{"compound": "C18H42N4O4", "space_group": "No. 2", "method": "r²SCAN+rVV10", "m_e* at 2° from a [m₀]": 1.2, "effective mass of electrons (12° from the normal to the a–c plane) [m₀]": 11, "electron effective mass at 5° from the normal to the ab plane [m₀]": 13}
{"compound": "Li2CoSnO4", "space_group": "No. 5", "method": "r²SCAN+U", "DOS effective mass m_d* of the conduction band [m₀]": 0.42, "effective DOS N_c (T = 300 K) [cm^-3]": 6.9e+18, "CB1–CB2 separation within the CBM spin channel [eV]": 1.15, "hole effective mass [m₀]": 3.6, "hole density-of-states effective mass [m₀]": 8.6, "effective density of states in the valence band at 300 K [cm^-3]": 6.3e+20}
{"compound": "SrLaCuTe3", "space_group": "No. 11", "system": "(0 1 0)-oriented surface, 6.6 Å thick layer", "method": "DFT (r2SCAN)", "calculated smallest direct gap [eV]": 1.117}
{"compound": "Pnma SrH2(001) on P63mc GaN(0001)A", "method": "r²SCAN+rVV10 with HSE06 band edges", "valence-band edge of SrH2 above that of GaN [eV]": 0.696, "conduction-band edge of SrH2 above that of GaN [eV]": 1.71}
{"compound": "ScPdPtSn", "space_group": "F-43m", "method": "DFT (r2SCAN)", "remark": "metallic, and in good metals electrons carry most of the heat", "B/G": 4.82, "compressional wave velocity [km/s]": 4.17, "transverse speed of sound [km/s]": 1.68, "Debye-averaged speed of sound [km/s]": 1.90, "θ_D [K]": 218, "glass limit of κ_lat [W/(m·K)]": 0.62}
{"compound": "CaGaSbO5", "space_group": "No. 15", "method": "DFT (r2SCAN)", "frequency ω of the strongest infrared-active mode [cm⁻¹]": 710, "maximum IR mode intensity [km/mol]": 852, "total intensity of the IR-active modes [km/mol]": 5374, "highest polar LO phonon frequency [cm⁻¹]": 815}
{"compound": "Ba3Si2As4", "space_group": "No. 15", "system": "O at the As position (O_As), Wyckoff position 8f (0.24, 0.43, 0.25), at the chemical potential limit most favorable to the defect", "method": "r²SCAN+rVV10 with HSE06 band edges", "energy of formation for net charge +1 with the electron chemical potential at the VBM [eV]": 0.76, "energy of formation for net charge 0 with the electron chemical potential at the VBM [eV]": 2.06, "energy of formation for net charge -1 with the electron chemical potential at the VBM [eV]": 3.89}
{"compound": "L12 NbRu3", "system": "Zr at the Nb position (Zr_Nb), with 11.1% zirconium", "method": "PBEsol+DMFT", "maximum PM-phase persistent d-shell moment [μB]": 0.170, "max. d-shell μ_inst [μB]": 1.705}
{"compound": "Cs3Bi2", "space_group": "No. 15", "method": "hybrid DFT (HSE06)", "calculated minimum direct band gap [eV]": 0.13}
{"compound": "CuPd(110) on CoO-ended PtCoO2(01−11) (delafossite structure)", "method": "r²SCAN+rVV10", "ideal work of separation [J/m^2]": 2.58, "adhesion work (no more than twice the surface energy of the metal) [J/m^2]": 2.58, "equilibrium contact angle [deg]": 71, "interfacial distance [Å]": 1.40}
{"compound": "post-titanite CaGe2O5", "measured": "CaGe2O5 (P1): volume 11.28 Å³/atom (diffraction)", "method": "SCAN", "V/N [Å3/atom]": 11}
{"compound": "Sb4SSe3Te2", "space_group": "No. 160", "method": "MACE-MPA-0+D3(BJ) (machine-learned potential)", "softest optical mode frequency at q = 0 (negative if unstable) [cm⁻¹]": 24.98}
{"compound": "CaTiF6", "space_group": "R-3", "method": "r²SCAN shifted to the HSE06 gap", "direct-transition absorption onset at α = 1 × 10⁴ cm⁻¹ [eV]": 7.27, "calculated blueshift of the absorption onset from the bandgap [eV]": 0.08, "direct-transition absorption onset at α = 10 × 10⁴ cm⁻¹ [eV]": 7.59, "optical absorption coefficient for vertical transitions at a wavelength of 589 nm [per μm]": 0.00, "ideal solar cell efficiency η (thickness L = 0.5 μm, direct absorption) [%]": 0.0}
{"compound": "ordered Hg0.2Cd0.8Te", "space_group": "No. 160", "system": "conduction electrons", "method": "HSE06 + spin-orbit coupling", "Seebeck coefficient at 900 K and a carrier concentration of 1e+18 cm⁻³ [μV/K]": -318, "Seebeck coefficient at 900 K and a carrier concentration of 1e+19 cm⁻³ [μV/K]": -150}
{"compound": "defect chalcopyrite HgGa2Se4", "space_group": "I-4", "method": "DFT-PBE", "V/N [Å3/atom]": 27}
{"compound": "YScAl2", "space_group": "No. 123", "method": "DFT (r2SCAN)", "main component V_zz of the EFG tensor at Al [×10²¹ V/m²]": -0.13, "aluminum electric field gradient (EFG) asymmetry parameter": 0.00, "abs(C_Q) for Al [MHz]": 0.463, "highest-frequency Al NQR line [MHz]": 0.139}